Calculated properties

monoclinic FrAsH [C2/m, monoclinic] was studied in r²SCAN+rVV10, where its shortest As–H distance equals 1.54 Å and its shortest Fr–H distance equals 3.17 Å. Within optB88-vdW, monoclinic TaMo3S7Se [Cm, monoclinic] (remark: doubtful: it includes the strain energy of another functional's geometry) is found to have a formation enthalpy of -1.11 eV atom⁻¹. MgAl2Se4(0001) covered by Al(111) was studied in r²SCAN+rVV10 (remark: this method failed a lab check: work of separation), where its work of separation W_sep equals 0.27 J/m2. Measurements on CsAu3S2 (P-3m1) find a volume of 28.11 Å³/atom (diffraction). Within r²SCAN+rVV10, trigonal CsAu3S2 [P-3m1, trigonal] is found to have a V/N of 27.8 Å³/atom. Within r²SCAN with HSE06 band edges, Fe/AlGaN2(0001) (remark: this method failed its lab check) is found to have an n-type Schottky barrier of 2.00 eV and a p-type Schottky barrier of 2.18 eV. the Tl(0001)/monolayer MoS2 junction was studied in r²SCAN+rVV10, where its unrelaxed interfacial cleavage energy equals 0.498 J/m2, its out-of-plane spacing between the 2D layer and the electrode equals 3.06 Å, its WF of the contact equals 3.56 eV and its vacuum level shift on adding the 2D layer equals 0.902 eV. GdCuW2O8 [P-1] was studied in r²SCAN, where its valence band effective density of states Nv at 300 K equals 1.2e+21 cm⁻³, its E(VB) − E(VB−1) in the spin channel of the valence-band maximum equals 0.00 eV and its energy offset to the valence-band maximum of the other spin channel equals 0.00 eV. C4H8N2O2Se [P-1] (-0.5% biaxial strain in the (010) plane) was studied in HSE06+D3, where its calculated energy band gap equals 3.41 eV.